DFT results

crystal	space group	case	experiment	functional	remark	result
tetragonal BaPtIn3	P4/nmm	(100) surface plane, 7.2 Å film	-	DFT (PBEsol)	-	surface energy γ 0.78 J m-2
orthorhombic CdSiN2	Pna2_1	-	-	DFT (r2SCAN)	-	max. EO coefficient r_ij 0.52 pm/V; max. electro-optic FOM (n³r) 6.17 pm/V; maximum n³r/ε with ε along the applied field 0.59 pm/V
As2O2Te	I4/mmm	-	-	MACE-MPA-0 (machine-learned potential)	-	enthalpy of formation -0.49 eV/atom
YAg	Pm-3m	on the r2SCAN structure	formation enthalpy = -53.6 kJ/mol	RPA	-	enthalpy of formation -0.30 eV/atom
rhombohedral Rb6PbBr8	R-3	-	-	r2SCAN+rVV10	-	effective hole mass parallel to the ab plane 12 m0; hole effective mass along [001] 47 m0
rhombohedral PaV3O6	R3	-	-	r2SCAN+rVV10	-	magnetization M 0.20 μ_B/atom
monoclinic Ag3F8	P2_1/c	-	-	DFT (r2SCAN)	-	avg. on-site spring constant k of Ag 363 N/m; avg. on-site spring constant k of F 122 N/m
film of ZrSi2 on SiGe(110)	-	-	-	r2SCAN with HSE06 band edges	-	Schottky barrier to the conduction band 0.653 eV; Schottky barrier to the valence band 0.382 eV
hexagonal Sc3Hf4	P6_3/m	-	-	DFT (r2SCAN)	-	number of interstitial electrons per formula unit 0.03
MnPd3	P63/mmc	-	-	DFT (r2SCAN)	-	N(E) within ~0.2 eV of E_F 0.744 states/eV per atom; Hill shear modulus 45.83 GPa; Young's modulus (Voigt–Reuss–Hill average) 125.6 GPa; elastic constant C11 227.1 GPa; elastic constant C12 135.6 GPa; elastic constant C13 116.7 GPa
Sr3CaMn2O5S2	I-4m2	-	-	DFT (r2SCAN)	without LO-TO splitting	maximum zone-center phonon frequency (no LO-TO splitting) 630 cm^-1
tetragonal Nb2CuSn	P4/mmm	-	-	LAK	-	mean atomic volume 18.2 A^3/atom